* Ti4C2O (space group #12): r2SCAN second-order elastic constant C44 125 GPa, second-order elastic constant C55 98.7 GPa, second-order elastic constant C66 136 GPa, second-order elastic constant C15 26.7 GPa, second-order elastic constant C25 -29.0 GPa, second-order elastic constant C35 -47.3 GPa
* SrCuSn2 (space group #63): r2SCAN second-order elastic constant C44 40.3 GPa, second-order elastic constant C55 33.7 GPa, second-order elastic constant C66 25.6 GPa
* Sr2Au3Al6 (space group #189): r2SCAN second-order elastic constant C11 126 GPa, second-order elastic constant C12 54.0 GPa, second-order elastic constant C13 52.3 GPa, second-order elastic constant C33 106 GPa, second-order elastic constant C44 38.7 GPa
* Rb3Pr3P4S16 (space group P-1): r2SCAN+rVV10 second-order elastic constant C11 42.8 GPa, second-order elastic constant C12 11.3 GPa, second-order elastic constant C13 14.0 GPa, second-order elastic constant C22 37.8 GPa, second-order elastic constant C23 13.9 GPa, second-order elastic constant C33 33.2 GPa
* Ag3BeF5 (space group #140): r2SCAN second-order elastic constant C11 90.6 GPa, second-order elastic constant C12 62.9 GPa, second-order elastic constant C13 63.2 GPa, second-order elastic constant C33 86.3 GPa, second-order elastic constant C44 16.6 GPa, second-order elastic constant C66 12.6 GPa
* Sr3NiGa3 (space group C2/m): r2SCAN second-order elastic constant C44 19.9 GPa, second-order elastic constant C55 26.0 GPa, second-order elastic constant C66 15.1 GPa, second-order elastic constant C15 2.0 GPa, second-order elastic constant C25 7.3 GPa, second-order elastic constant C35 -3.8 GPa
* lanthanum diarsenide (space group #14): r2SCAN+rVV10 second-order elastic constant C11 116 GPa, second-order elastic constant C12 45.4 GPa, second-order elastic constant C13 46.5 GPa, second-order elastic constant C22 106 GPa, second-order elastic constant C23 40.9 GPa, second-order elastic constant C33 128 GPa
* Sr3Al2MoO9 (space group P-3m1): r2SCAN second-order elastic constant C11 341 GPa, second-order elastic constant C12 104 GPa, second-order elastic constant C13 81.5 GPa, second-order elastic constant C33 357 GPa, second-order elastic constant C44 95.1 GPa, second-order elastic constant C14 31.2 GPa
* Fe2NbTe3 (space group #11): r2SCAN+rVV10 second-order elastic constant C46 13.6 GPa
* K3BiP2S8 (space group #19): r2SCAN+rVV10 second-order elastic constant C44 7.8 GPa, second-order elastic constant C55 5.7 GPa, second-order elastic constant C66 9.1 GPa
* Zr2NbGe6 (space group #21): r2SCAN second-order elastic constant C11 260 GPa, second-order elastic constant C12 53.3 GPa, second-order elastic constant C13 55.2 GPa, second-order elastic constant C22 255 GPa, second-order elastic constant C23 57.8 GPa, second-order elastic constant C33 341 GPa
* Ti3Cu4Si6 (space group #139): r2SCAN second-order elastic constant C11 246 GPa, second-order elastic constant C12 104 GPa, second-order elastic constant C13 94.3 GPa, second-order elastic constant C33 222 GPa, second-order elastic constant C44 97.8 GPa, second-order elastic constant C66 117 GPa
* Ba2Sb3 (space group #14): r2SCAN+rVV10 second-order elastic constant C46 -0.1 GPa
* monoclinic La2ZnMnO6: r2SCAN+U second-order elastic constant C11 289 GPa, second-order elastic constant C12 120 GPa, second-order elastic constant C13 137 GPa, second-order elastic constant C22 231 GPa, second-order elastic constant C23 99.6 GPa, second-order elastic constant C33 255 GPa
* Y2VO5 (space group #19): r2SCAN+U second-order elastic constant C44 47.0 GPa, second-order elastic constant C55 96.2 GPa, second-order elastic constant C66 76.1 GPa
* Sr6TiRu2O12 (space group C2/m): r2SCAN second-order elastic constant C44 68.2 GPa, second-order elastic constant C55 67.8 GPa, second-order elastic constant C66 108 GPa, second-order elastic constant C15 -0.2 GPa, second-order elastic constant C25 -0.1 GPa, second-order elastic constant C35 0.2 GPa
* Mo2Pd3Pt4 (space group #12): r2SCAN second-order elastic constant C44 144 GPa, second-order elastic constant C55 94.9 GPa, second-order elastic constant C66 151 GPa, second-order elastic constant C15 32.0 GPa, second-order elastic constant C25 -1.6 GPa, second-order elastic constant C35 -35.9 GPa
* Sc5Se4 (space group I4/m): r2SCAN second-order elastic constant C11 88.0 GPa, second-order elastic constant C12 64.0 GPa, second-order elastic constant C13 36.2 GPa, second-order elastic constant C33 115 GPa, second-order elastic constant C44 26.7 GPa, second-order elastic constant C66 34.5 GPa
* Ba3Rh2Sn4 (space group #12): r2SCAN second-order elastic constant C44 21.6 GPa, second-order elastic constant C55 12.8 GPa, second-order elastic constant C66 26.9 GPa, second-order elastic constant C15 8.3 GPa, second-order elastic constant C25 2.4 GPa, second-order elastic constant C35 2.5 GPa
* AgZnBi (space group C2/m): r2SCAN+rVV10 second-order elastic constant C44 20.5 GPa, second-order elastic constant C55 19.2 GPa, second-order elastic constant C66 21.7 GPa, second-order elastic constant C15 11.5 GPa, second-order elastic constant C25 -8.2 GPa, second-order elastic constant C35 -5.9 GPa
* Sm2OS2 (space group #14): r2SCAN second-order elastic constant C46 -1.1 GPa
* La2NiAl7 (space group #109): r2SCAN second-order elastic constant C11 137 GPa, second-order elastic constant C12 38.7 GPa, second-order elastic constant C13 62.0 GPa, second-order elastic constant C33 135 GPa, second-order elastic constant C44 65.2 GPa, second-order elastic constant C66 60.9 GPa
* MgRh6Al5 (space group #71): r2SCAN second-order elastic constant C44 117 GPa, second-order elastic constant C55 120 GPa, second-order elastic constant C66 117 GPa
* YMn2BC (space group Cm): r2SCAN second-order elastic constant C11 282 GPa, second-order elastic constant C12 82.1 GPa, second-order elastic constant C13 37.1 GPa, second-order elastic constant C22 252 GPa, second-order elastic constant C23 98.9 GPa, second-order elastic constant C33 272 GPa
* Cu4Te5O12Cl4 (space group P4/n): r2SCAN second-order elastic constant C16 -0.1 GPa
* rutile zinc(II) fluoride (space group #136): r2SCAN second-order elastic constant C11 133 GPa, second-order elastic constant C12 105 GPa, second-order elastic constant C13 97.7 GPa, second-order elastic constant C33 206 GPa, second-order elastic constant C44 37.9 GPa, second-order elastic constant C66 85.9 GPa [measured: C11 125.5 GPa, C12 91.8 GPa, C13 83 GPa, C33 192.2 GPa, C44 39.5 GPa, C66 80.7 GPa]
* Sr3RhSn3 (space group #12): r2SCAN second-order elastic constant C11 64.8 GPa, second-order elastic constant C12 28.5 GPa, second-order elastic constant C13 27.2 GPa, second-order elastic constant C22 81.0 GPa, second-order elastic constant C23 32.5 GPa, second-order elastic constant C33 81.8 GPa
* Ce2Ir5B2 (space group #166): r2SCAN second-order elastic constant C11 398 GPa, second-order elastic constant C12 118 GPa, second-order elastic constant C13 152 GPa, second-order elastic constant C33 383 GPa, second-order elastic constant C44 71.0 GPa, second-order elastic constant C14 4.8 GPa
* K2CeAlSi4O12 (space group C2/c): r2SCAN+U second-order elastic constant C46 1.3 GPa
* ZnMnTeO6 (space group #163): r2SCAN+U second-order elastic constant C11 329 GPa, second-order elastic constant C12 137 GPa, second-order elastic constant C13 79.7 GPa, second-order elastic constant C33 186 GPa, second-order elastic constant C44 43.9 GPa, second-order elastic constant C15 -16.0 GPa
* Ca7Rh20B14 (space group Fmmm): r2SCAN second-order elastic constant C11 344 GPa, second-order elastic constant C12 123 GPa, second-order elastic constant C13 110 GPa, second-order elastic constant C22 318 GPa, second-order elastic constant C23 121 GPa, second-order elastic constant C33 400 GPa
* EuGeS3 (space group #2): r2SCAN+rVV10 second-order elastic constant C44 19.6 GPa, second-order elastic constant C55 16.5 GPa, second-order elastic constant C66 21.6 GPa, second-order elastic constant C14 -1.1 GPa, second-order elastic constant C15 7.9 GPa, second-order elastic constant C16 -6.8 GPa